Simulation summary

r²SCAN run on YSc2Al2 (space group P4/mbm) finished: E_f = -0.35 eV per atom
r²SCAN run on Ag5Zn6 (space group Immm) finished: Drude plasma frequency = 7.09 eV, rms Fermi velocity ⟨v_F²⟩^(1/2) = 10.8 ×10⁵ m/s, bulk resistivity × electron mean free path = 11.2 ×10⁻¹⁶ Ω m², plasma frequency along the direction where it is lowest = 6.32 eV, plasma frequency along the direction where it is highest = 7.49 eV, resistivity scaling figure of merit ρλ for the best axis = 10.4 ×10⁻¹⁶ Ω m²
r²SCAN+U run on NiMoF6 (space group R-3) finished: vibrational contribution to the free energy at 50 K = 53 meV per atom, vibrational contribution to the free energy at 100 K = 51 meV per atom, vibrational contribution to the free energy at 200 K = 40 meV per atom, vibrational contribution to the free energy at 298 K = 19 meV per atom, vibrational contribution to the free energy at 600 K = -81 meV per atom, vibrational contribution to the free energy at 1000 K = -272 meV per atom
r²SCAN run on Ba2Pt2In (space group C2/c) (remark: metallic, and in good metals electrons carry most of the heat) finished: K/G = 2.63, longitudinal sound velocity = 3.05 km s⁻¹, shear-wave speed c_s = 1.53 km s⁻¹, average sound speed v_avg = 1.72 km s⁻¹, Θ_D = 169 K, κ_ph,min = 0.37 W/mK
r²SCAN run on Cu3Au-type MgPt3 finished: bulk modulus = 205 GPa
r²SCAN run on SrRh2B2N(112) surface (space group I4/mmm), B-terminated, with SrRh2N beneath finished: B surface-atom displacement along the outward normal, referenced to the slab center = -0.42 Å
MACE-MPA-0 (machine-learned potential) run on Mn2Fe2Pt3 (space group Imm2) finished: G_VRH = 54.14 GPa, Young's modulus E in the Hill approximation = 142.3 GPa, VRH Poisson's ratio = 0.314, longitudinal wave speed c_L in a polycrystal = 3.793 km s⁻¹, S-wave velocity of the polycrystalline material = 1.974 km s⁻¹, Debye characteristic temperature from elastic data = 274.3 K
LDA run on ordered Zr0.75Ti0.25N(100) surface (space group I4/mmm), film thickness 9.0 Å (remark: doubtful: it includes the strain energy of another functional's geometry) finished: E_surf = 1.81 J m-2
HISS run on CsZn4BiAs2 (space group P4/mmm), ε_[001] = -1%, uniaxial (remark: without LO-TO splitting) finished: ω_max(Γ) = 224 cm^-1
r²SCAN run on orthorhombic AgInS2 finished: magnetization M = 0.00 μB/atom
Meep, on r²SCAN with the gap of HSE06 run on ordered NaMg0.5Cd1.5AlTe4 (space group P-4) (remark: a lower bound) finished: extinction ratio of the wire-grid polariser at a wavelength of 248 nm = 66.1 dB
r²SCAN+rVV10 run on a-Si-Hf-Pb-O (cation ratio Si:Hf:Pb = 57:29:14) (remark: a learned potential made the glass; this method failed its lab check; its conductivities tend to be low) finished: κ_AF(100 K) = 0.288 W/mK, κ_AF(150 K) = 0.380 W/mK, κ_AF(200 K) = 0.445 W/mK, κ_AF(250 K) = 0.492 W/mK, κ_AF(400 K) = 0.579 W/mK, κ_AF(500 K) = 0.611 W/mK
r²SCAN run on Cu2Al6O5(BO3)4 (space group Cm) finished: calculated energy gap = 1.50 eV
HSE06+D3 run on C6H12 (space group P21/c), 2 GPa finished: cell volume per atom = 6.6 Å³ per atom; vs measured: C6H12 (P21/c) at ambient pressure: volume = 8.02 Å³/atom (110 K, diffraction)
MS1 run on In6AlP3As4 (space group R3m), 3 GPa finished: average DOS within approximately ±0.4 eV of the Fermi level = 0.398 states/eV per atom
r²SCAN+rVV10 run on ordered In0.2Al0.8Sb (space group Imm2) finished: n-type DOS effective mass = 0.74 m₀, electron effective density of states (Nc) at 300 K = 1.6e+19 cm⁻³, energy of the next conduction band above the lowest one = 0.08 eV, effective mass (holes) = 0.33 m₀, density of states effective mass of holes = 0.85 m₀, valence band effective density of states N_v at 300 K = 2e+19 cm⁻³